Calculated properties

Q: What does r2SCAN+rVV10 give for CoTe2 (P-3m1)?
A: The isochoric heat capacity CV at T = 50 K is 27.3 J/(mol K), the isochoric heat capacity CV at T = 100 K is 52.5 J/(mol K), the isochoric heat capacity CV at T = 200 K is 67.8 J/(mol K), the isochoric heat capacity CV at T = 298 K is 71.4 J/(mol K), the isochoric heat capacity CV at T = 600 K is 74.1 J/(mol K) and the isochoric heat capacity CV at T = 1000 K is 74.4 J/(mol K).
As measured, CoTe2 (Pnnm) has a heat capacity of 75.24 J/(mol K) (298.15 K, adiabatic-shield calorimetry).

Task: estimate the r2SCAN+U result for monoclinic Sr6Ca2Mn5Fe3O24 (P2, monoclinic).
Answer: convex hull distance ΔE_hull 38 meV atom⁻¹, DOS(EF) 0.08 per eV per atom, Sommerfeld constant without mass enhancement 7.6 mJ/(mol K²) and D_calc 5.40 g cm⁻³